Computed values

* monoclinic AsSeS in P2$_{1}$: r2SCAN+rVV10 (remark: without LO-TO splitting) highest optical phonon frequency at Γ 363 1/cm
* hexagonal TiW$_{4}$N$_{5}$ in P$\bar{6}$m2: GGA-PBEsol density ρ 14.28 g cm⁻³, mean nearest-neighbour distance 2.158 Å, lattice parameter a 2.844 Å, lattice parameter c 14.16 Å, average Ti-site bond length (6 nearest neighbors) 2.165 Å
* rutile MgF$_{2}$ in P4$_{2}$/mnm, initially in the rutile phase: WC mean atomic volume 11.2 A^3/atom; vs measured: volume 10.87 Å³/atom (diffraction)
* orthorhombic Ta$_{3}$NaO$_{8}$ in Ibam, point defect Mn$_{\mathrm{Ta}}$, crystallographic position 8j, x/a = 0.24, y/b = 0.26, z/c = 0: HSE06 (+2/0) defect level above the top of the valence band 0.40 eV, (+2/0) defect level below the bottom of the conduction band 3.83 eV, acceptor ionization energy (0/-1) 0.70 eV, (0/-1) defect level below the bottom of the conduction band 3.54 eV, (-1/-2) defect level above the top of the valence band 1.94 eV, (-1/-2) defect level below the bottom of the conduction band 2.29 eV
* AgInCr2O8·2H2O in P-1: r2SCAN shifted to the HSE06 gap n (λ = 589 nm, E at 36° to c) 2.13, principal refractive index at 589 nm (33° from a) 2.16, refractive index at 589 nm in a direction 52° from the b axis 2.27
* MgAg₂SiTe₄ in I-42m, (100) plane strained biaxially by -2%: MACE-MPA-0 (machine-learned potential) lowest q = 0 optical phonon frequency ν$_{opt}$ (minus sign if imaginary) 33.58 1/cm
* rhombohedral Mo$_{2}$V$_{2}$Nb in R$\bar{3}$m: r²SCAN (remark: metallic, and in good metals electrons carry most of the heat) B/G 2.90, longitudinal sound velocity 6.11 km/s, shear-wave speed c$_{s}$ 2.97 km/s, mean sound speed 3.34 km/s, Debye temperature 402 K, minimum lattice thermal conductivity κ$_{min}$ 1.1 W/mK
* Pb2TiSiO6 in P4/mmm: GGA-PBEsol m$_{h}$* (harmonic average over directions) 0.383 mₑ, shear modulus (VRH average) 111.5 GPa, VRH Young's modulus 281.4 GPa, Poisson's ratio ν$_{H}$ in the Hill approximation 0.263, isotropic aggregate V$_{P}$ 6.297 km/s
* monoclinic C$_{13}$H$_{13}$ClO$_{5}$ in C2: r2SCAN+rVV10 mean atomic volume 9.5 A^3/atom
* hexagonal MoP in P$\bar{6}$m2, evaluated at temperature T = 300 K: r²SCAN (remark: metallic, and in good metals electrons carry most of the heat; the lattice part leaves out scattering by electrons, so may be too high) electronic thermal conductivity κ$_{e}$ at 300 K estimated using the Wiedemann-Franz law 66 W/mK, lattice thermal conductivity (k$_{L}$) 48 W/mK, isotopically pure lattice thermal conductivity 56 W/mK, lattice thermal conductivity at a crystallite size of 100 nm 24 W/mK, lattice thermal diffusivity 20 mm²/s, volumetric specific heat at constant volume 2.43 MJ/(m³ K), specific-heat-weighted anharmonic phonon linewidth in percent of frequency 0.34
* Co3Ni2Ir6 in P-1: r²SCAN Fermi-level density of states 0.90 per eV per atom
* tetragonal Sc$_{2}$Ca$_{2}$Si$_{2}$O in I4/mmm: GGA-PBEsol lowest q = 0 optical phonon frequency ν$_{opt}$ (minus sign if imaginary) 147.7 1/cm
* monoclinic Al$_{2}$La$_{4}$S in C2/m: r²SCAN Al–Al nearest-neighbor distance 2.67 Å, nearest-neighbour La–S distance 2.92 Å
* rhombohedral Y$_{8}$Ge$_{3}$AsTe$_{4}$ in R$\bar{3}$m: r2SCAN+rVV10 bulk elastic modulus 69 GPa
* alpha-AlAgO$_{2}$, +1.5% axial strain along [11$\bar{2}$0] at fixed cross-section: HSE06+BSE binding energy of the first direct exciton 0.420 eV, photon energy of the first optically allowed exciton resonance 3.911 eV, onset energy of strong light absorption (abs. coeff. 10/μm) 3.688 eV, reflectivity at 589 nm 17.84 %, refractive index n (λ = 589 nm) 2.462
* Ag8Hg3HfSn3TcTe8Se8 in C2, (20-1) surface: r2SCAN+rVV10 (remark: perhaps lowered by a distortion) surface formation energy 0.36 J/m²